First-principles data

With hybrid DFT (HSE06), we obtain for Tl2TeBr6 [P4/mnc, #128] a calculated band gap of 2.63 eV. Measurements on Tl2TeBr6 (P4/mnc) find an optical gap of 2.06 eV (optical).
With r2SCAN with the coupling to phonons, we obtain for the erbium niobium carbide ErNb4C5 [I4/m, #87] an electronic specific heat coefficient γ calculated with r2SCAN of 13.19 mJ/(mol K²).
With DFT (r2SCAN), we obtain for NaLi2P [Pmmn] a net spin moment of 0.00 μB/atom.
With hybrid DFT (HSE06), we obtain for β-sodium gallate a calculated minimum vertical gap between the valence and conduction bands of 4.65 eV, a volumetric mass density of 3.91 g/cc and an energy relative to competing phases of -136 meV atom⁻¹. Experimentally, NaGaO2 (Pna21) has a density of 3.91 g/cm³ (β-NaFeO2 type).
Calculations on the scandium molybdenum nitride ScMo2N4 [Pnnm, #58] with DFT (r2SCAN) yield an average volume per atom of 11.3 Å³/atom.
Calculations on Pb substituting for Na in NaMgBO3 [C2/c] (1 in 6) with HSEsol yield a calculated widest gap in the density of states around EF of 2.911 eV, a calculated highest occupied to lowest unoccupied eigenvalue gap of 1.419 eV, a net spin magnetization integrated over the cell of 1 μB and a largest single-site spin moment (m_max) of 0.161 μB.
With r2SCAN+rVV10 with independent particles and HSE06's gap, at long wavelengths, we obtain for RaTeI [Pnma, #62] a long-wavelength birefringence in the independent-particle approximation of 0.929 and a n(0) (IPA) of 2.74.
With r2SCAN+rVV10, we obtain for the beryllium thorium nitride BeThN2 [R-3m, #166] a formation energy of -1.49 eV/atom.
With DFT (r2SCAN), we obtain for LiSr2SbO [P4/mmm, #123] a CBM effective mass of 0.19 m₀.
Calculations on Si, doped with 10^19.7 cm⁻³ Ga and 10^19.3 cm⁻³ P, grown at 1200 °C with VASP (PBEsol with hybrid band edges) yield a log₁₀ of the free-hole density nh in cm⁻³ of 19.48, a log10 dopant solubility [cm^-3] of 20.10 and a supersaturation (μ − μ_sat) of -0.250 eV.
Calculations on SnGe2N4 [P21/m, #11] with SCAN (remark: doubtful) yield an orientationally averaged effective hole mass (harmonic average) of 5.300 m₀.
Calculations on the rubidium sodium cadmium selenide RbNaCdSe2 [I-4m2, #119] with hybrid DFT (HSE06) yield a calculated minimum vertical gap between the valence and conduction bands of 2.03 eV.